Simulation summary

Compound; Space group; Case; Theory; Remark; net spin moment [μB/atom]; expt.
alpha-NiS; -; -; DFT (r2SCAN); -; 0.00; -
cubic CdO4Sr3; Pm-3m; -; DFT (r2SCAN); -; 0.00; -
monoclinic Ag2CoCuO4; P2/m; -; PBE0; -; 0.25; -
CoOF; P41212; -; hybrid DFT (HSE06); not the ground state; 0.67; -
orthorhombic Pd3ScSn; Cmcm; -; DFT (r2SCAN); -; 0.00; -
tetragonal Se2Ta3; I4/mmm; -; vdW-DF-cx; -; 0.00; -
sursassite Al3H3Mn2O14Si3; -; -; PBE+D3; "D3 may have made this false; in its own antiferromagnetic order"; 0.00; -
cubic Cu2PtRh; Fm-3m; -; DFT (r2SCAN); -; 0.36; -
FeCo7; Fmmm; -; DFT (r2SCAN); -; 1.94; -
hedenbergite (CaFeO6Si2); -; -; revTPSS; in its own antiferromagnetic order; 0.00; -
triclinic CaNbO28Si8SrTa3; P1; -; DFT (r2SCAN); -; 0.00; -
perovskite O3TiY; Pnma; -; r²SCAN+D4; -; 0.20; saturation moment per atom 0.168 μB (orthorhombic GdFeO3-type perovskite, single crystal, 5 K, SQUID magnetometry)
rhombohedral C2MgMnO6; R-3; -1.5% biaxial (10-10) strain at constant perpendicular cell length; SOGGA11; -; 0.50; -
orthorhombic S5Zn3Zr; Pmc21; -; r²SCAN+rVV10; -; 0.00; -
cubic CoEuH6La; F-43m; -; DFT (r2SCAN); -; 1.00; -
tetragonal Co4Ni15W; P4/mmm; -; DFT (r2SCAN); -; 0.00; -
Ni5Al3; Cmmm; -; DFT (r2SCAN); -; 0.00; -
Sc4BN5; Cc; -; DFT (r2SCAN); -; 0.00; -
tetragonal CoFe2Ni4Pd; P4/mmm; -; HSE03; -; 1.47; -
Ti5Zn4Al; P4/mmm; (110) surface, 4.0 Å film; hybrid DFT (HSE06); -; 0.62; -
monoclinic BaNiO4Sr2; C2/c; 5 GPa; DFT (r2SCAN); -; 0.25; -
tetragonal ClF6ReTl3; P4/mbm; -; DFT (r2SCAN); -; 0.27; -
monoclinic Li8Mn3O15Sn4; Cm; -; r²SCAN+U; -; 0.00; -
Ti5MoC2N4; P-3m1; -; DFT (r2SCAN); -; 0.00; -